Calculations on the (100) surface of La3Co2Zn2 in C2/m (ending in La over Co) with DFT-r2SCAN yield an E$_{vac}$ − E$_{F}$ of 2.98 eV.

With r2SCAN+rVV10 with HSE06 band edges, we obtain for a N-for-O substitution in ruthenium tetracarbonyl in No. 72 (Wyckoff position 8j (0.09, 0.4, 0)) (remark: further charges may be stable) a (1-/0) level relative to the valence band maximum of 1.00 eV and a (1-/0) level's depth below the conduction band minimum of 2.11 eV.

With DFT-r2SCAN, we obtain for Ba1 Cu1 P2 in No. 10 a mean Ba Bader volume of 26.1 Å³, a mean Cu Bader volume of 15.6 Å³ and a mean P Bader volume of 26.1 Å³.

Calculations on As1 Ge1 La2 Ni2 in No. 187 with DFT-r2SCAN (remark: metallic, and in good metals electrons carry most of the heat) yield a carrier thermal conductivity at 300 K according to the Wiedemann–Franz law of 16 W/m-K, a Pugh's ductility index (B/G) of 2.49, a longitudinal sound velocity v$_{L}$ of 4.58 km/s, a transverse sound velocity of 2.34 km/s, a Debye velocity of 2.62 km/s, a T$_{Debye}$ of 283 K and a κ$_{L}$,min of 0.68 W/m-K.

Calculations on melilite-type Be$_{2}$Nd$_{2}$SiO$_{7}$ with PBEsol+U+SOC yield a net spin moment of 0.49 Bohr magnetons per atom. Experiment gives Be2Nd2SiO7 (P-421m) a saturation moment per atom of 0.2033 μB (2 K, field-saturated magnetisation at 12 T).

With DFT-r2SCAN, we obtain for Ag7 Au2 in No. 162 a bulk resistivity times mean free path along the axis where the product is largest of 11.8 ×10⁻¹⁶ Ω m².

Calculations on Bi1 O9 Sb3 in No. 11 with DFT-r2SCAN yield an electron effective mass of 1.40 m_0.

With r2SCAN+rVV10, we obtain for Ta–La–Al–O glass (24 at.% Ta, 4.3 at.% La, 2.1 at.% Al and 69.6 at.% O) (remark: a learned potential made the glass; this method failed its lab check; its conductivities tend to be low) a thermal conductivity at 600 K from Allen-Feldman theory of 0.741 W/m-K.

With DFT-r2SCAN, we obtain for In2 Ir3 Zr2 in No. 166 a bulk resistivity times mean free path along the axis where the product is largest of 25.2 ×10⁻¹⁶ Ω m².

With r2SCAN+rVV10, we obtain for AuInSb2 in P2/m an Au 5d PDOS per atom integrated over occupied states of 9.6, a centre of gravity of the occupied Au 5d states with respect to the Fermi energy of -5.18 eV, an In 5s PDOS per atom integrated over occupied states of 1.6, a centre of gravity of the occupied In 5s states with respect to the Fermi energy of -4.71 eV, an In 5p PDOS per atom integrated over occupied states of 1.6 and a Sb 5s PDOS per atom integrated over occupied states of 1.7.

With DFT-r2SCAN, we obtain for La2 Sc1 Si2 in No. 71 (remark: With all its spins parallel, the crystal lies 67 meV per spin above this order in r2SCAN, which is far more than in the model. So its spins don't follow the model, and none of these values can be relied on) a Weiss constant θ of -54 K.

Calculations on Ba2 Cd1 Te3 in No. 62 with r2SCAN+rVV10 shifted to the HSE06 gap yield a calculated blueshift of the absorption onset from the bandgap of 0.21 eV, an E$_{onset}$ (direct absorption, α = 10/μm) of 2.93 eV, an α$_{direct}$ at λ = 589 nm of 0.00 per μm and a limiting efficiency of a 0.5-micrometre-thick solar cell based on the direct absorption spectrum of 13.5 %.